Calculated properties

Compound; Symmetry; System; Theory; Remark; Result
NbSeSCl₂; P-1, No. 2; -; r²SCAN+rVV10; -; "energy above the convex hull 1 meV per atom; cohesive energy 4.26 eV per atom; density 3.96 g/cm^3"
PrPd₂Sn₄(3 1 0) surface; Cmcm, No. 63; -; r²SCAN+rVV10; -; vacuum work function 4.24 eV
HfNb₃C₃; Pm-3m, No. 221; -; r²SCAN; -; "shear modulus of elasticity 106 GPa; modulus of elasticity 280 GPa"
IFCl2; P-1; -; r²SCAN+D3(BJ); doubtful; harmonic average of the effective mass of holes over crystal directions 5.101 mₑ
ReMo₃Se₈; P-6m2, No. 187; -; HSE06+D3(BJ); -; V/N 18.7 Å3/atom
Sc₃BiSeTe₅; Cm, No. 8; -; r²SCAN+rVV10; doubtful; harmonic average of the effective mass of holes over crystal directions 0.553 mₑ
Ge3C; C2/m; -; HSEsol; -; computed energy band gap 0.00 eV
MnPd₃Au; C2/c, No. 15; -; r²SCAN; -; V/N 15.4 Å3/atom
K2NiF4-type Sr₂MnO₄; -; T = 300 K; r²SCAN+U; -; "size of cubic forces relative to harmonic forces in per cent for classical thermal motion 14; % of heat-carrying phonon scattering from 4ph processes 6; percent of lattice heat conduction due to interband phonon tunneling 2"
half-Heusler FeTiTe; -; -; HSE; -; computed energy band gap 2.03 eV
LiPbPuBr₆; P-31c, No. 163; -; r²SCAN+U; -; "energy above the convex hull 19 meV per atom; density 5.28 g/cm^3"
ZrSnTe; P4/nmm, No. 129; -; r²SCAN; -; "first moment of the normalized zirconium partial phonon density of states 151 cm^-1; first moment of the normalized tin partial phonon density of states 134 cm^-1; first moment of the normalized tellurium partial phonon density of states 116 cm^-1"
RbMnSn₂Cl₈; P-1, No. 2; -; HSE; -; "computed E_g^dir 1.55 eV; computed band gap in the presence of spin-orbit coupling 1.43 eV"
YPS₄; C2/m, No. 12; -; r²SCAN + spin-orbit coupling; -; "hole-band spin splitting 0.00 meV; linear spin-splitting coefficient for holes 0.00 eV Å; SOC-induced conduction-band spin splitting 0.00 meV; SOC-induced spin-splitting parameter α (conduction band) 0.00 eV Å"
La₂CuPtO₆; C2/m, No. 12; -; r²SCAN+U; -; "electric field gradient V_zz at La 11.4 ×10²¹ V/m²; EFG asymmetry (La) 0.95; abs(C_Q) for La 56.9 MHz; highest zero-field quadrupole resonance frequency of the La nuclei 11.0 MHz; electric field gradient V_zz at Cu -18.3 ×10²¹ V/m²; EFG asymmetry (Cu) 0.06"
SrZnInAl2; Imm2; -; PET-OMAD-S (machine-learned potential); -; lowest zone-centre optic mode frequency (negative when imaginary) 77.68 cm^-1
BaZnF₄; Cmc2₁, No. 36; -; a hybrid's calculation of manganese's light (HSE06 ΔSCF on r²SCAN+U's structure, scaled to measurement); relaxed in a higher quartet, so perhaps too high; luminescence energy of divalent manganese 2.076 eV
Tl₂Ga₂S₃Se; R3m, No. 160; -; HISS; -; computed direct band gap 1.088 eV
NiVO₄; Imma, No. 74; -; r²SCAN+U; -; "electron effective mass along b 1.0 mₑ; conduction-band effective mass along a 9.5 mₑ; conduction-band effective mass along c 29 mₑ"
Rb₄Ce₃PuTe₈; R-3m, No. 166; -; r²SCAN+rVV10; -; formation energy from the elements -1.61 eV per atom
Ba₂YReO₆; Fm-3m, No. 225; -; r²SCAN; -; "density 7.27 g/cm^3; energy relative to the most stable decomposition products -25 meV per atom; cohesive energy 6.18 eV per atom; DOS at the Fermi level 0.40 per eV per atom"
a-O₀.₆₆₆₇Zr₀.₃₃₃₃; -; O interstitial, avg. over sites; HSE; "this method failed its lab check; a learned potential made the glass"; "U_eff (q = 0) 1.14 eV; U_eff (q = -1) -0.98 eV"
layered perovskite Ca₃Ti₂O₇(1 1 0) surface; -; top layer O (out of CaO), then Ca (out of CaO) and O, from the bulk band edges; HSE; -; surface electron affinity χ 2.80 eV
ordered ZnSe₀.₅S₀.₅; P3m1, No. 156; Se vacancy; r²SCAN with HSE06 band edges; -; "ZPL energy for hole capture by the +1 charge state 1.61 eV; d_FC (hole capture, initial charge state +1) 1.18 eV; average vibrational quantum for hole capture by a center of charge +1 14 meV; Huang–Rhys factor (lower bound) for hole capture in the +1 charge state 82.5; classical barrier for nonradiative hole capture in charge state +1 0.04 eV"